{"compound": "Nb2CBi2", "space_group": "R-3m", "method": "r2SCAN+rVV10", "Nb 4d contribution to N(E_F) in states per eV per Nb atom": 0.75, "C 2p contribution to N(E_F) in states per eV per C atom": 0.090, "Bi 6s contribution to N(E_F) in states per eV per Bi atom": 0.013, "Bi 6p contribution to N(E_F) in states per eV per Bi atom": 0.33}
{"compound": "RbCoBr₃", "space_group": "P6₃/mmc", "method": "r2SCAN+U+rVV10 shifted to the HSE06 gap", "n_⊥c (λ = 589 nm)": 1.88, "n_c(589 nm)": 1.91}
{"compound": "RbHf2Br9", "space_group": "P2/c", "method": "r2SCAN and r2SCAN+rVV10", "low-frequency dielectric constant": 7.0}
{"compound": "chromatite (CaCrO₄)", "system": "lithium on the calcium site", "method": "r2SCAN with HSE06 band edges", "remark": "further charges may be stable", "unpaired-spin count for q = 0": 1, "unpaired-spin count for q = -1": 0.00}
{"compound": "Ag₂ZrF₆", "space_group": "P2₁/c", "method": "r²SCAN", "bulk/shear modulus ratio": 3.44, "v_l [km/s]": 2.31, "transverse speed of sound [km/s]": 1.06, "v_m [km/s]": 1.19, "T_Debye [K]": 138, "minimal lattice thermal conductivity (k_min) [W/(m·K)]": 0.37}
{"compound": "Ca₂MgCu₃", "space_group": "P6₃/mmc", "method": "r²SCAN", "Ca 3d contribution to N(E_F) in states per eV per Ca atom": 0.71, "Cu 3d contribution to N(E_F) in states per eV per Cu atom": 0.085}
{"compound": "Cu₂ZnSiS₄", "space_group": "Pmn2₁", "experiment": "volume 18.26 Å³/atom (296 K, diffraction)", "method": "first-order quasi-harmonic phonons in HSE06 (with r2SCAN's k-mesh correction)", "HSE06 volume at 300 K including vibrational effects [Å³ per atom]": 18.56, "HSE06 share of the thermal expansion from γ > 0 modes offset by γ < 0 modes at 300 K [%]": 0.00, "linear thermal expansion coefficient along the a axis at 300 K (HSE06) [ppm/°C]": 8.7, "axial TEC (1/b)(db/dT) at 300 K from HSE06 [ppm/°C]": 14.9, "coefficient of linear thermal expansion α_c along c at 300 K calculated with the HSE06 hybrid functional [ppm/°C]": 9.2, "CLTE in the direction of lowest expansion (HSE06, 300 K) [ppm/°C]": 8.7}
{"compound": "ZnAl₂VO₆", "space_group": "C2/c", "method": "r2SCAN+U", "size of the Al NMR quadrupolar coupling C_Q [MHz]": 4.85, "highest Al NQR frequency [MHz]": 1.31, "V_zz at the V nucleus [×10²¹ V/m²]": -3.34, "asymmetry parameter of the electric field gradient at V": 0.34, "size of the V NMR quadrupolar coupling C_Q [MHz]": 4.20, "highest V NQR frequency [MHz]": 0.890}
{"compound": "InMoO₄F", "space_group": "C2/m", "system": "phosphorus on the oxygen site (site 3 of 3), substitution level 1/16", "method": "HSE06", "ΔE_sub [eV]": 5.03}
{"compound": "Ti₅VC₃", "space_group": "C2/m", "system": "(101̄) face", "method": "r²SCAN", "γ_surf [J/m²]": 2.67}
{"compound": "SeS", "space_group": "C2", "system": "CB electrons", "method": "r2SCAN with spin–orbit coupling", "thermopower S with 1e+18 carriers/cm³ at 600 K [μV K⁻¹]": -644, "thermopower S with 1e+19 carriers/cm³ at 600 K [μV K⁻¹]": -447, "thermopower S with 1e+20 carriers/cm³ at 600 K [μV K⁻¹]": -258, "thermopower S with 1e+21 carriers/cm³ at 600 K [μV K⁻¹]": -111}
{"compound": "GdCu₂O₄", "space_group": "C2/c", "system": "at 300 kelvin", "method": "r²SCAN", "third-order anharmonic force in classically sampled thermal configurations as a percent of the harmonic force": 17, "Γ_4ph as a percentage of Γ_total for heat-carrying phonons": 3, "coherence contribution to lattice thermal conductivity in percent": 2}
{"compound": "CuInS₂", "space_group": "Pna2₁", "experiment": "CuInS2 (I-42d): highest zone-centre phonon 328 cm⁻¹ (infrared spectroscopy)", "method": "r²SCAN", "remark": "without LO-TO splitting", "top zone-centre optical mode [1/cm]": 331}
{"compound": "V₅Si₃/Si (110) interface, with interfacial Te", "method": "r2SCAN with HSE06 band edges", "remark": "this method failed its lab check", "Schottky barrier to the conduction band [eV]": 0.26, "Schottky barrier to the valence band [eV]": 0.85}
{"compound": "Sr3MnAs3", "space_group": "Pnma", "method": "r2SCAN+rVV10", "net spin moment [Bohr magnetons per atom]": 0.57}
{"compound": "chalcopyrite MgSiP₂", "system": "self-trapped hole polaron", "method": "r²SCAN", "remark": "no self-trapped carrier was found", "polaron binding energy [eV]": 0.00}
{"compound": "Rb₃AuSeS", "space_group": "R3c", "system": "in the K₃AuSeS lattice", "method": "PBEsol", "frequency of the lowest Γ-point optical mode (negative values denote imaginary frequencies) [1/cm]": 44.42, "mean clamped-ion dielectric constant": 3.873, "long-wavelength refractive index n_∞ averaged over polarisation directions": 1.968, "n_e − n_o": 0.352}
{"compound": "Ge₀.₅Te₀.₅ glass", "method": "r2SCAN+rVV10", "remark": "a learned potential made the glass; its conductivities tend to be high", "amorphous limit of thermal conductivity (Cahill–Pohl) at 300 K [W/(m·K)]": 0.31, "Cahill-Pohl lower limit to the thermal conductivity at high T [W/(m·K)]": 0.32, "longitudinal sound velocity [km/s]": 2.62, "shear wave velocity [km/s]": 1.45}
{"compound": "Rb₃SnSb₃", "space_group": "Cm", "method": "r2SCAN+rVV10", "electronic density of states at the Fermi level N(E_F) [per eV per atom]": 0.017}
{"compound": "Zr2Ag3Al2", "space_group": "Cmmm", "method": "r²SCAN", "atomic volume [Å³ per atom]": 18.4}
{"compound": "Nb₆GaSb", "space_group": "Pm3̄", "system": "121Sb Mössbauer effect", "method": "r²SCAN", "δ(Sb) relative to InSb [mm/s]": 3.24, "nuclear quadrupole coupling constant of antimony [mm/s]": 0.00}
{"compound": "Fr₂LuAgI₃Br₃", "space_group": "Fmm2", "method": "PET-MAD-S 1.6 (machine-learned potential)", "heat of formation [eV atom⁻¹]": -1.70}
{"compound": "V₈W₅", "space_group": "R3̄m", "method": "r²SCAN", "V 3d contribution to N(E_F) in states per eV per V atom": 0.54, "W 5d contribution to N(E_F) in states per eV per W atom": 0.37}
{"compound": "Ra₂PdO₄", "space_group": "I4/mmm", "method": "r²SCAN", "Pd 4d orbital occupancy per atom": 8.0, "Pd 4d-band center vs. E_F (occupied states) [eV]": -3.53, "O 2p orbital occupancy per atom": 5.1, "O 2p-band center vs. E_F (occupied states) [eV]": -2.05}
{"compound": "F4̄3m YNiSb (110) on top of I4/mmm RbAgO (101)", "method": "r2SCAN+rVV10", "interface separation energy [J/m²]": 1.30, "minimum distance across the interface d_min [Å]": 2.06, "interfacial dipole [eV]": 2.70}
{"compound": "benitoite-type KCaP₃O₉", "method": "r²SCAN", "remark": "signs depend on the cell's orientation", "Pockels coefficient r22 [pm/V]": -0.27}
{"compound": "MnRhGe", "space_group": "Ima2", "method": "r²SCAN", "density [g/cc]": 8.68, "decomposition energy ΔE_d (compound minus competing phases) [meV atom⁻¹]": -81, "cohesive energy [eV atom⁻¹]": 4.71, "density of states at the Fermi level [per eV per atom]": 0.37}
{"compound": "CsBiGeO4", "space_group": "P21/m", "method": "r²SCAN", "ΔE_hull [meV atom⁻¹]": 24, "cohesive energy [eV atom⁻¹]": 4.28, "density [g/cc]": 5.63, "formation energy per atom including spin-orbit coupling [eV atom⁻¹]": -1.616}
{"compound": "orthorhombic YF₃", "experiment": "formation enthalpy -410.7 kcal/mol (orthorhombic, 298 K)", "method": "r2SCANh", "heat of formation [eV atom⁻¹]": -4.54}
{"compound": "Cs2PdHg2H4", "space_group": "I4/mmm", "method": "r²SCAN", "ab-plane hole mass [m_0]": 6.1, "hole effective mass along [001] [m_0]": 0.045}
{"compound": "Sr₂Au₃Si", "space_group": "Pmm2", "method": "PET-OMAD-S (machine-learned potential)", "frequency of the lowest Γ-point optical mode (negative values denote imaginary frequencies) [1/cm]": 55.36}
{"compound": "TiCu₅", "space_group": "F4̄3m", "method": "r²SCAN", "bulk modulus B [GPa]": 158}